Within r²SCAN with HSE06 band edges, an O self-interstitial (O_{i}) in Ge(TeO3)2 (P21/c, No. 14) (remark: further charges may be stable) is found to have a transition level above valence band (+1/0) of 1.03 eV, a transition level below conduction band (+1/0) of 4.35 eV, a transition level above valence band (0/-2) of 3.25 eV and a transition level below conduction band (0/-2) of 2.13 eV.
Within r²SCAN+rVV10, ammonium aluminium borohydride (NH4Al(BH4)4) (Fddd, No. 70) is found to have a vibrational free energy (50 K) of 226 meV/atom, a vibrational free energy (100 K) of 225 meV/atom, a vibrational free energy (200 K) of 220 meV/atom, a vibrational free energy (298 K) of 212 meV/atom, a vibrational free energy (600 K) of 169 meV/atom and a vibrational free energy (1000 K) of 78 meV/atom.
Holes in K2NiF4-type strontium orthostannate (I4/mmm, No. 139) was studied in HSE06 + spin-orbit coupling, where its highest power factor over relaxation time (300 K) equals 14 ×10¹⁰ W/(m K² s), its highest power factor over relaxation time (600 K) equals 23 ×10¹⁰ W/(m K² s) and its highest power factor over relaxation time (900 K) equals 30 ×10¹⁰ W/(m K² s).
Within r²SCAN + spin-orbit coupling, CuNbO3 (P21/c, No. 14) (remark: The undoped crystal's own electrons and holes change the coefficient by 10 μV/K or more up to 10¹⁸ per cm³ at 600 K and up to 10²⁰ at 900 K, and the second set's often at heavier doping and lower temperature too. Those values, of which some even have their sign reversed, hang on the gap, and on giving electrons and holes the same relaxation time. r2SCAN usually makes a gap too narrow. HSE06 gives these bands a gap of 1.80 eV) is found to have a undoped Seebeck coefficient (best conducting, 600 K) of -376 μV/K, a undoped Seebeck coefficient (best conducting, 900 K) of -490 μV/K, a undoped Seebeck coefficient (second, 600 K) of -624 μV/K, a undoped Seebeck coefficient (second, 900 K) of -346 μV/K, a undoped Seebeck coefficient (third, 600 K) of -511 μV/K and a undoped Seebeck coefficient (third, 900 K) of -469 μV/K.
Within r²SCAN + spin-orbit coupling, Cd2AsCl (Pmma) is found to have a valence spin splitting of 0.00 meV, a valence spin splitting coefficient α of 0.00 eV Å, a conduction spin splitting of 0.00 meV and a conduction spin splitting coefficient α of 0.00 eV Å.
CdHg2ZnTe2S2 (Cm, No. 8) was studied in Stillinger-Weber (force field), where its shear modulus (Hill average) equals 22.17 GPa, its Young's modulus (Hill average) equals 59.12 GPa, its highest zone-centre vibration of the computed cell equals 404.5 cm⁻¹, its energy of mixing from CdHg2ZnTe4 and CdHg2ZnS4 in the Cm structure equals 37.35 meV/atom, its Poisson's ratio (Hill average) equals 0.334 and its longitudinal speed of sound in a polycrystal equals 3.630 km/s.
Within r²SCAN+rVV10, VClBr3 (Pmn21, No. 31) is found to have a computed band gap of 0.31 eV.
Interstitial Pt in antifluorite K2PtCl6 (Fm-3m) was studied in r²SCAN+rVV10 with HSE06 band edges (remark: further charges may be stable), where its emission width at 300 K (electron capture at charge +2) equals 0.40 eV.
Within hybrid DFT (HSE06), RbYP2O7 (P21/c, No. 14) is found to have a computed band gap of 6.87 eV.
Y3MgIn (Cmcm, No. 63) was studied in DFT (r2SCAN), where its mean Bader charge (Y) equals 0.99 e, its mean Bader charge (Mg) equals -0.30 e and its mean Bader charge (In) equals -2.38 e.
A neutral Zn vacancy in MgZn3Se4 (P-43m) (Zn-rich) was studied in DFT (r2SCAN), where its defect formation energy equals 4.03 eV.
Within DFT (r2SCAN), the (010) surface of ordered Hf0.25Ti0.75N (Cmmm, No. 65) (outermost layer Ti2N2, subsurface HfTiN2) is found to have a work function of 2.78 eV.
InSbS4 (I-4) was studied in DFT-PBEsol, where its mean electron mass equals 0.31 electron masses.
Within hybrid DFT (HSE06), Tb3WO6(BO3) (P63, No. 173) (remark: 4f levels left out) is found to have a computed band gap of 4.88 eV.
Zr2Ru (I4/mmm) was studied in DFT (r2SCAN), where its absorption of a small sphere in water (400 to 700 nm) equals 9.4 μm²/μm³ and its absorption of a small sphere in water (700 to 1350 nm) equals 5.4 μm²/μm³.
Within DFT (r2SCAN), Dy3Si3O10F (P21/c, No. 14) is found to have an electrons per atom (filled shells, Dy 5d) of 1.1, a band centre from the valence band top (filled shells, Dy 5d) of -2.95 eV, an electrons per atom (filled shells, Si 3p) of 0.9, a band centre from the valence band top (filled shells, Si 3p) of -3.97 eV, an electrons per atom (filled shells, O 2p) of 5.1 and a band centre from the valence band top (filled shells, O 2p) of -2.28 eV.
YbNiSi2 (Cmcm, No. 63) was studied in DFT (r2SCAN), where its rms displacement at 298 K (Si, a) equals 0.087 Å, its rms displacement at 298 K (Si, b) equals 0.072 Å and its rms displacement at 298 K (Si, c) equals 0.073 Å.
Cs2InCmI6 (Fm-3m, No. 225) was studied in r²SCAN+rVV10, where its energy above hull equals 60 meV/atom, its cohesive energy equals 3.11 eV/atom, its density equals 4.61 g/cm³, its net moment equals 7 μB per formula unit and its formation energy with spin-orbit coupling equals -1.384 eV/atom.
Ta4W2Mo3 (P-3m1, No. 164) was studied in DFT (r2SCAN), where its states at Fermi level with spin-orbit coupling equals 0.51 per eV per atom.
LiSr2CeTe4 (P2/m, No. 10) was studied in r²SCAN+rVV10, where its volume equals 34.2 Å³ per atom.
amorphous Zr0.6Ta0.4O2.2 on GaN was studied in r²SCAN with hybrid band edges (remark: a learned potential made the glass), where its hole barrier equals 1.081 eV.
Within DFT (r2SCAN), Hf6RuS (P-1, No. 2) is found to have a volume of 20.2 Å³ per atom.
Within DFT (r2SCAN), Rb2PtNpO6 (I4/mmm, No. 139) is found to have an interband ε2 (3 eV) of 2.0 and an interband ε2 (5 eV) of 2.6.
Within DFT (r2SCAN), the (0001) surface of InSiO3 (P-31m, No. 162) (outermost layer In, subsurface 3 O, from the bulk band edges) is found to have a surface ionization energy of 6.02 eV.
VMo2MnB8 (R3m) (double counting: fixed, bands: r2scan, kelvin: 600) was studied in r²SCAN+DMFT at 600 K with a fixed double counting, paramagnetic, where its paramagnet's gap by DMFT equals 0.0 eV, its paramagnet's largest lasting local moment along one axis by DMFT equals 1.66 μB and its largest instantaneous local moment along one axis by DMFT equals 2.40 μB.
Within DFT (r2SCAN), VMn2Pd5 (Pbam, No. 55) is found to have an energy of formation of -0.40 eV per atom.
Electrons in Hf3SiO8 (I-42m, No. 121) was studied in HSE06 + spin-orbit coupling, where its Seebeck coefficient at 600 K (doping 1e+18 per cm³) equals -753 μV/K, its Seebeck coefficient at 600 K (doping 1e+19 per cm³) equals -555 μV/K, its Seebeck coefficient at 600 K (doping 1e+20 per cm³) equals -360 μV/K and its Seebeck coefficient at 600 K (doping 1e+21 per cm³) equals -181 μV/K.
Within DFT (r2SCAN), SrAg7Al5 (Imm2) is found to have an electrons per atom (filled shells, Ag 4d) of 9.8, a band centre from the Fermi level (filled shells, Ag 4d) of -5.42 eV, an electrons per atom (filled shells, Al 3p) of 2.7 and a band centre from the Fermi level (filled shells, Al 3p) of -3.57 eV.
Within r²SCAN+rVV10, Rb4Pu3ZrS8 (R-3m, No. 166) is found to have an energy of formation of -1.89 eV per atom.
ZnGaNO (Pmc21) was studied in DFT (r2SCAN), where its density equals 5.850 g/cm³, its mean distance to the nearest neighbour equals 1.922 Å, its lattice constant a equals 3.209 Å, its lattice constant b equals 5.606 Å, its lattice constant c equals 5.212 Å and its mean distance from the Ga site to its 4 nearest neighbours equals 1.912 Å.
SrSiTeO6 (P312, No. 149) was studied in DFT (r2SCAN), where its bulk modulus equals 122 GPa.
Within DFT-PBEsol, GaAl2N3 (Amm2) is found to have a computed smallest direct gap of 2.295 eV. As measured, GaAl2N3 (alloy, P63mc) has a band gap of 4.87 eV (film, optical transmittance and reflectance).